Computed values

r2SCAN+rVV10 gives LaRhAs in P4/nmm an atomic volume of 21.4 A^3/atom. As measured, LaRhAs (I41md) has a volume of 21.84 Å³/atom (diffraction).
HSE06@PBE predicts that Zn2STe in P3m1 (+3% equibiaxial strain in (0001), other strain components zero) has a computed E_gap of 1.05 eV. In experiments on unstrained ZnS0.5Te0.5 (alloy), the band gap is 2.36 eV.
an independent-particle absorption spectrum (r2SCAN, shifted to HSE06's gap) gives LaKO2 in R-3m (gap: HSE06, wavelength: 589, thickness: 500) a computed absorption onset offset E_onset − Eg of 0.02 eV, a difference in optical absorption threshold between polarizations of 0.24 eV, an α at λ = 589 nm of 0.00 per μm, a theoretical maximum solar cell efficiency for a film 500 nm thick of 0.0 %, a refractive index at 589 nm of 1.87 and a Δn(589 nm) of 0.100.
SevenNet-0 (machine-learned potential) gives Ga2Li3 in R-3m a formation energy from the elements of -0.32 eV atom⁻¹.
GGA-PBEsol predicts that CuYOS in Pmm2 (P = 5 GPa) has a maximum distance from Cu to its first-shell neighbors of 2.298 Å and a volume change of -4.628 %.
r2SCAN+rVV10, harmonic gives Re3SnAs6 in I4/mmm (element: Sn) a min. optical phonon freq. at Γ (DFT-r2SCAN, neg. if imag.) of 88 1/cm, a frequency of the top phonon branch at Γ at the r2SCAN level, ignoring LO-TO splitting of 283 1/cm, a lowest phonon frequency at cell-doubling wave vectors from r2SCAN (negative values denote imaginary modes) of 69 1/cm, a max. imag. phonon freq. (r2SCAN, listed as negative, 0 if none) of 0 1/cm, a maximum phonon wavenumber at the r2SCAN level of 287 1/cm and a centre of gravity of the r²SCAN vibrational density of states of 188 1/cm.
HSE gives Fr2PoI4Br2 in I4/mmm a computed lowest direct bandgap of 2.66 eV.
HSE06@PBE predicts that CuAu-ordered InGaP2 has a computed E_gap of 1.48 eV. Measurements on Ga0.5In0.5P (alloy, F-43m) find a band gap of 1.85 eV (direct).
PET-OMAD-S (machine-learned potential) predicts that Rh6ScC2S2 in Pm (remark: without LO-TO splitting) has an ω_max(Γ) of 703 1/cm.
r2SCAN+U predicts that RbHg2TiF6 in P312 has an atomic volume of 19.4 A^3/atom.
r²SCAN gives MgYCsTe3 in Cmcm a formation energy from the elements of -1.48 eV atom⁻¹.
r²SCAN gives MgWN2 in P63/mmc a net magnetic moment μ of 0.00 Bohr magnetons per atom.
r2SCAN+U predicts that MnH2P2O7 in C2/c has an atomic volume of 10.8 A^3/atom.
GGA-PBE predicts that lead iodate in Aea2 has an atomic volume of 17.1 A^3/atom.
GGA-PBEsol predicts that CsCl-type IrSc (remark: doubtful) has a Hill shear modulus of 40.21 GPa, an aggregate Young's modulus Y (VRH) of 112.4 GPa, a c11 of 198.2 GPa and a Poisson's ratio (Hill) of 0.398.
GGA-PBEsol gives GaInN2 in R3m a c33 of 318.2 GPa, a c44 of 59.16 GPa, a Poisson's ratio (Hill) of 0.304, an empirically estimated Vickers hardness of 10.57 GPa, a longitudinal acoustic velocity (polycrystalline average) of 6.133 km s⁻¹ and a polycrystalline transverse sound velocity of 3.256 km s⁻¹.
r2SCAN+rVV10 gives TeSeO4 in P21 an atomic volume of 14.1 A^3/atom. In the lab, TeSeO4 (P1) shows a volume of 15.14 Å³/atom (diffraction).
DD-RSH-CAM with spin-orbit coupling predicts that KRbTe in P4/nmm has a computed DD-RSH-CAM direct–fundamental gap difference Eg,dir − Eg of 0.00 eV.
r²SCAN gives Eu2S3O12 in C2 a net magnetic moment μ of 0.71 Bohr magnetons per atom.
HSE predicts that Mg4ScPS4 in P42/m has a net magnetic moment μ of 0.00 Bohr magnetons per atom.
HSE predicts that CuAgCs2Cl6 in I4/mmm has a net magnetic moment μ of 0.00 Bohr magnetons per atom.
r2SCAN+U gives Fe4DyLa3O12 in Pm an atomic volume of 12.0 A^3/atom.
r²SCAN predicts that GaBiO3 in Cm has an atomic volume of 13.0 A^3/atom.
GGA-PBEsol predicts that Mg3PAs in Pmm2 (remark: doubtful) has an ε∞ (isotropic average) of 8.044.